crystal	symmetry	case	experiment	method	remark	result
FrMn4O8	C2/m	-	-	r²SCAN+U shifted to the HSE06 gap	-	refractive index at long wavelengths 2.05; electronic permittivity 4.21; refractive index at 589 nm 2.21; birefringence at long wavelengths 0.417; birefringence at 589 nm 0.613; onset of direct absorption at 1 per μm 2.28 eV
ScGe2NbO8	I-4	-	-	PBEsol	-	formation energy -2.41 eV/atom
ordered Ga0.2Al0.8P	Imm2	-	-	r2SCAN	-	bulk modulus 90 GPa
LaYPS	R3m	-	-	PBEsol	-	lowest optical phonon at the zone centre (negative if imaginary) 124.5 cm⁻¹; resistivity from phonons at 300 K (in the basal plane) 15.61 μΩ cm; resistivity from phonons at 300 K (along c) 14.24 μΩ cm; electron-phonon coupling constant λ 0.250; electrons' mean free path at 300 K 11.59 nm
AgPtPS2	Cmc2_1	-	-	r2SCAN	-	electron density of states mass 0.55 m_e; effective density of conduction states at 300 K 1e+19 per cm³; distance to the next conduction band 0.30 eV; hole mass 0.55 m_e; hole density of states mass 0.64 m_e; effective density of valence states at 300 K 1.3e+19 per cm³
ZnFe2S4	I-42m	-	-	r2SCAN	-	volume 20.4 Å³/atom
PrTa3O9	P2_1/m	-	-	r2SCAN	-	shear modulus 92.4 GPa; Young's modulus 229 GPa; Poisson ratio 0.24; density 8.13 g/cm³; hydrostatic bulk modulus 144 GPa; universal anisotropy index 0.62
C10H14Cl6Ga2S2	C2/c	-	-	r²SCAN+rVV10	-	mean Bader charge (Ga) 1.57 e; mean Bader charge (C) -0.07 e; mean Bader charge (H) 0.09 e; mean Bader charge (S) -0.04 e; mean Bader charge (Cl) -0.61 e
La4NSe2S	P2/m	-	-	r²SCAN+rVV10	-	shear modulus 46.9 GPa; Young's modulus 119 GPa; Poisson ratio 0.27; density 6.34 g/cm³; hydrostatic bulk modulus 86.5 GPa; universal anisotropy index 1.2
AcIn4	Imma	-	-	r²SCAN+rVV10	-	bulk modulus 54 GPa
corundum-type V2O3	-	-	-	r2SCAN	-	lowest optical phonon at the zone centre (negative if imaginary) 163.2 cm⁻¹
rhombohedral LaFeO3	-	-	LaFeO3 (Pnma): volume 12.11 Å³/atom (diffraction)	PET-OMat-S (machine-learned potential)	-	volume 12.5 Å³/atom
ZrH2Te	R3m	-	-	r2SCAN	-	mean electron effective mass 0.35 m_e
Zr2Mn2C3	C2/m	-	-	r2SCAN	-	quadrupole coupling size (Mn) 44.7 MHz; highest NQR line (Mn) 13.2 MHz
Cu3Au-type ZrPt3	-	+0.75% biaxial strain parallel to (001)	-	r2SCAN	-	lowest optical phonon at the zone centre (negative if imaginary) 106.9 cm⁻¹
Au4InSb	Cm	-	-	r2SCAN	-	elastic constant (C44) 6.2 GPa; elastic constant (C55) 6.3 GPa; elastic constant (C66) 5.3 GPa; elastic constant (C15) 3.0 GPa; elastic constant (C25) 0.0 GPa; elastic constant (C35) -9.8 GPa
Os(0001)–HfC(110) interface	-	-	-	r²SCAN+rVV10	-	spacing 1.60 Å
Mo3WSe12	Cm	-	-	LDA	doubtful: the gap is so narrow that the bands may be crossed or inverted	theoretical band gap 0.05 eV
Fe2Co2Al	R-3m	(0001)-oriented surface, 12.3-Å-thick slab	-	r2SCAN	-	mean distance to the nearest neighbour 2.399 Å; distance between the film's outermost nuclei 11.28 Å; shortest distance between two atoms 2.339 Å
tetragonal Fe2B	I4/mcm	-	magnetic anisotropy constant -0.43 MJ/m³ (tetragonal, 293 K), saturation magnetisation 1.596 T (tetragonal, 293 K)	r²SCAN with spin–orbit coupling	-	magnetic anisotropy constant -0.23 MJ/m³; magnetic anisotropy energy -0.019 meV per magnetic atom; spin magnetisation 1.97 T
monoclinic FeNbO4	P2/c	(001)-oriented surface, 2 O termination above FeNb	-	r²SCAN+U	-	moment within spheres of topmost atoms (Fe) 3.89 μB
LiBi4Nb3O14	C2/c	+1.5% [001]/[010] shear strain	-	r2SCAN	-	mean electron effective mass 1.38 m_e
C14H22I2N2O4PtS2	P-1	-	-	r²SCAN+rVV10	-	nearest neighbours (H–O) 1.01 Å; nearest neighbours (H–C) 1.08 Å; nearest neighbours (C–O) 1.33 Å; nearest neighbours (N–C) 1.34 Å; nearest neighbours (O–S) 1.52 Å; nearest neighbours (N–Pt) 2.02 Å
tetragonal Cs2HgO2(001) with a hexagonal MoSe2(0001) overlayer	-	-	-	r²SCAN+rVV10 with HSE06 band edges	-	valence offset (film less substrate) -0.384 eV; conduction offset (film less substrate) -2.39 eV
BaMg11Al	C2/m	(041) surface	-	r2SCAN	-	work function 3.60 eV
mazorite (Ba3(PO4)2)	-	O self-interstitial (O_i)	-	DD-RSH-CAM	-	transition level above valence band (-1/-2) 5.69 eV; transition level below conduction band (-1/-2) 3.36 eV
Ca6Ag3Si5	Cm	-	-	r2SCAN	-	mean Bader basin volume (Ca) 14.9 Å³; mean Bader basin volume (Ag) 25.4 Å³; mean Bader basin volume (Si) 31.4 Å³
zincblende MgSe	-	Zn replacing Mg (Zn_Mg), optimal growth conditions for forming the defect	-	r²SCAN+rVV10 with HSE06 band edges	-	formation energy with Fermi level in mid gap 0.15 eV
glassy Si0.67Al0.21Zr0.12O0.52N0.92	-	-	-	r²SCAN with HSE06's shift	a learned potential made the glass	theoretical Tauc gap 3.789 eV; refractive index at 633 nm 1.996
ordered Ca3BiAs0.5P0.5	P2_1/c	O replacing P (O_P), optimal growth conditions for forming the defect	-	r²SCAN+rVV10 with HSE06 band edges	-	formation energy with Fermi level in mid gap 1.38 eV
NaRhUSe3	Cmcm	-	-	r2SCAN	-	mean Bader basin volume (Na) 10.1 Å³; mean Bader basin volume (Rh) 19.3 Å³; mean Bader basin volume (U) 19.4 Å³; mean Bader basin volume (Se) 30.8 Å³
CsRbUO4	I4mm	-	-	r²SCAN shifted to the HSE06 gap	-	refractive index at long wavelengths 1.87; electronic permittivity 3.49; refractive index at 589 nm 1.91; birefringence at long wavelengths 0.021; birefringence at 589 nm 0.005; Abbe number 28